| Compound | Symmetry | Case | Theory | Remark | Result | experiment |
|---|---|---|---|---|---|---|
| gold(I) iodide (AuI) | No. 63 | - | r²SCAN+D3(BJ) | doubtful: it relaxed to a cell whose proportions differ from the given one's by over 8% | atomic volume 33.9 Å3/atom | AuI (P42/ncm): volume 32.48 Å³/atom (diffraction) |
| Cu1 F7 Na3 | No. 8 | - | r2SCAN | - | largest sphere-integrated spin magnetic moment 1.23 Bohr magnetons | - |
| B6 O13 Zn4 | No. 217 | interstitial Zn | HSE06 | further charges may be stable | (2+/1+) level relative to the valence band maximum 3.27 eV; (2+/1+) level's depth below the conduction band minimum 2.21 eV; (1+/0) level relative to the valence band maximum 3.77 eV; (1+/0) level's depth below the conduction band minimum 1.71 eV | - |
| Li1 Na1 Np1 S3 | No. 11 | - | r²SCAN shifted to the HSE06 gap | - | long-wavelength index of refraction 2.28; electronic contribution to the dielectric constant 5.20; n at 589 nm 2.45; optical birefringence (λ → ∞) 0.193; birefringence (λ = 589 nm) 0.278; energy at which direct absorption first reaches 1 per micrometre 2.54 eV | - |
| Au1 La1 Pb1 | No. 186 | - | HSE06 | - | single-crystal elastic constant C44 45.85 GPa; Poisson's ratio from the Hill-averaged bulk and shear moduli 0.263; polycrystalline P-wave velocity 3.275 km s⁻¹; transverse elastic wave velocity in the polycrystal 1.856 km s⁻¹; Debye temperature from elastic constants 204.5 K | - |
| C6 Si5 Zr1 | No. 146 | - | r2SCAN | - | atomic volume 11.2 Å3/atom | - |
| C6 Fe1 P6 Si2 | No. 162 | - | rVV10 | - | calculated density 2.204 g cm⁻³; average nearest-neighbor distance 1.765 Å; lattice parameter a 6.992 Å; unit-cell edge length c 6.581 Å; average nearest-neighbor distance at the 6-coordinate Si site 2.577 Å | - |
| Cd2 Cl8 In1 Tl1 | No. 12 | - | r²SCAN+rVV10 | - | centre of gravity of the occupied In 5s states with respect to the top of the valence band -6.82 eV; number of 5p electrons per indium atom in filled states 1.4; number of 3p electrons per chlorine atom in filled states 5.5; centre of gravity of the occupied Cl 3p states with respect to the top of the valence band -1.82 eV | - |
| B2 Pt8 Zn1 | No. 12 | - | r2SCAN | - | average atomic basin volume of platinum from Bader analysis 16.5 Å³; average atomic basin volume of zinc from Bader analysis 10.2 Å³; average atomic basin volume of boron from Bader analysis 5.3 Å³ | - |
| D019 Fe3Ge | - | uniaxially strained by -1.2% along [0001] | LDA | - | electronic DOS in a window of about ±0.2 eV centered on the Fermi energy 1.063 states/eV per atom; spin polarisation of the electronic states near the Fermi level -21.78 %; largest atomic spin magnetic moment 1.926 Bohr magnetons | unstrained Fe3Ge (hexagonal kagome, Mn3Sn type, P63/mmc): ordered moment 2 μB (for Fe) |
| Rh2 Sb1 Sr2 | No. 15 | - | r2SCAN | - | number of 4d electrons per rhodium atom in filled states 8.8; barycentre of the filled part of the Rh 4d band referenced to the Fermi energy -1.92 eV; number of 5s electrons per antimony atom in filled states 1.7; barycentre of the filled part of the Sb 5s band referenced to the Fermi energy -9.99 eV; number of 5p electrons per antimony atom in filled states 3.8; barycentre of the filled part of the Sb 5p band referenced to the Fermi energy -3.54 eV | - |
| ordered Sr0.8Ca0.2O(001) | No. 87 | t_film = 10.1 Å | HSE06 | - | surface energy σ 0.56 J m⁻² | - |